DFT results

* monoclinic C6H24F6N2O2Sn in C2/m: r2SCAN+rVV10 computed least direct gap 5.86 eV, computed band gap with spin-orbit coupling 5.86 eV
* rhombohedral ScAgNa2F6 in R3: HSE computed least direct gap 5.36 eV, computed band gap with spin-orbit coupling 5.14 eV
* orthorhombic PuMnKS3 in Cmcm: r2SCAN+rVV10 computed least direct gap 0.82 eV, computed band gap with spin-orbit coupling 0.61 eV
* trigonal ReTlNaCl6 in P-31c: r2SCAN+rVV10 computed least direct gap 1.90 eV, computed band gap with spin-orbit coupling 1.61 eV
* orthorhombic Be2MgSe3 in Cmc21: HSE computed least direct gap 4.43 eV
* monoclinic C8H8O6Zn in C2/c: HSE computed least direct gap 4.50 eV, computed band gap with spin-orbit coupling 4.50 eV
* orthorhombic BeGeN2 in Pna21: HSE computed least direct gap 5.03 eV, computed band gap with spin-orbit coupling 5.03 eV [measured: BeGeN2 (Pmc21): band gap = 4.9 eV (powder, diffuse reflectance)]
* SiSe in Cmc21: r2SCAN+rVV10 computed least direct gap 0.77 eV
* triclinic Hg2AgTlCl8 in P-1: HSE computed least direct gap 1.97 eV, computed band gap with spin-orbit coupling 1.87 eV, computed least direct gap with spin-orbit coupling 1.98 eV
* AgVI3 in R-3: HSE computed least direct gap 3.54 eV, computed band gap with spin-orbit coupling 3.31 eV
* MnIn2HfO6 in R3: r2SCAN+U computed least direct gap 1.76 eV, computed band gap with spin-orbit coupling 1.74 eV
* monoclinic CsTaP2O8 in C2/m: HSE computed least direct gap 5.21 eV, computed band gap with spin-orbit coupling 5.04 eV, computed least direct gap with spin-orbit coupling 5.13 eV
* tetragonal AgLi2RbBr4 in I-42m: r2SCAN+rVV10 computed least direct gap 3.61 eV
* monoclinic Mo2O13P3 in P21/c: HSE computed least direct gap 1.06 eV
* monoclinic Sn7Ba6S20 in C2/c: HSE computed least direct gap 2.57 eV, computed band gap with spin-orbit coupling 2.55 eV, computed least direct gap with spin-orbit coupling 2.55 eV
* rhombohedral CuAsBr in R-3m: HSE computed least direct gap 0.06 eV, computed band gap with spin-orbit coupling 0.00 eV
* monoclinic C2H5BrN6PbS in P21/c: r2SCAN+rVV10 computed least direct gap 3.43 eV, computed band gap with spin-orbit coupling 3.10 eV
* orthorhombic K3GdB2O6 in Pnnm: HSE computed least direct gap 4.81 eV
* olivine-type ScLiSiO4: GW (G0W0@r2SCAN) computed least direct gap 8.13 eV, quasiparticle weight at valence top 0.79, quasiparticle weight at conduction bottom 0.80
* monoclinic Lu2Br3 in C2/m: HSE computed least direct gap 1.53 eV, computed band gap with spin-orbit coupling 1.25 eV
* antifluorite Rb2O: HSEsol computed least direct gap 3.55 eV
* monoclinic BiSr3As in P21/c: HSE computed least direct gap 0.85 eV, computed band gap with spin-orbit coupling 0.64 eV, computed least direct gap with spin-orbit coupling 0.70 eV
* CaInGaF6 in P312: HSE computed least direct gap 5.04 eV, computed band gap with spin-orbit coupling 4.83 eV
* monoclinic FeSrF5 in P21/c: HSE computed least direct gap 5.30 eV
* orthorhombic ZrCuTlSe2S in Cmcm: HSE computed least direct gap 1.23 eV, computed band gap with spin-orbit coupling 1.20 eV, computed least direct gap with spin-orbit coupling 1.20 eV
* Sr3(BH4)3(BO3) in Cmc21: HSE computed least direct gap 6.05 eV, computed band gap with spin-orbit coupling 6.05 eV
* CrNbO4 in C2/m: HSE computed least direct gap 4.02 eV, computed band gap with spin-orbit coupling 3.90 eV [measured: CrNbO4 (alloy, P42/mnm): band gap = 2.39 eV (UV-vis diffuse reflectance)]
* Li2PdBr6 in P-31m: HSE computed least direct gap 2.14 eV, computed band gap with spin-orbit coupling 1.91 eV
* orthorhombic InLuO3 in Ibca: HSE computed least direct gap 3.60 eV
* rhombohedral SnS2 in R-3m: HSE computed least direct gap 2.63 eV, computed band gap with spin-orbit coupling 2.31 eV, computed least direct gap with spin-orbit coupling 2.62 eV [measured: SnS2 (CdI2 type, P-3m1): smallest direct gap = 2.88 eV (single crystal, forbidden direct transitions, optical absorption); SnS2 (hexagonal, P-3m1): band gap = 2.3 eV]
* triclinic Li3FeVP2O8F2 in P-1: HSE computed least direct gap 2.01 eV
* BaZnBe2(BO3)2F2 in P-3: HSE computed least direct gap 7.44 eV, computed band gap with spin-orbit coupling 7.15 eV, density 4.39 g/cm³, energy above competing phases 5 meV/atom